First-principles data

With r2SCAN, we obtain for MnNi4Pd (F-43m) an imaginary part of the interband dielectric function at 0.5 eV of 81, an imaginary part of the interband dielectric function at 0.75 eV of 39, an imaginary part of the interband dielectric function at 1 eV of 33, an imaginary part of the interband dielectric function at 1.25 eV of 31, an imaginary part of the interband dielectric function at 1.5 eV of 28 and an imaginary part of the interband dielectric function at 2 eV of 23.
Calculations on the 193Ir Mössbauer resonance in tetragonal Ti3Ir2Zn (#123) with r2SCAN yield an isomer shift at Ir nuclei with respect to a metallic Ir absorber of 1.62 mm/s.
With r2SCAN, we obtain for orthorhombic Mg3Pd2Ga9 (#71) a bare Drude plasma energy of 5.09 eV, a lowest bare plasma energy over all polarisations of 4.60 eV, a lowest-energy plasmon of 14.39 eV, a plasmonic figure of merit −ε′/ε″ at 633 nm of 0.34, a total solar absorptance of an opaque surface of 32 % and a luminous transmittance of a 10 nm thick film of 12 %.
With r2SCAN+SOC, we obtain for cubic ZnCu (#227) a mean atomic volume of 12.5 Å3/atom. Measurements on ZnCu (Pm-3m) find a volume of 12.77 Å³/atom (diffraction).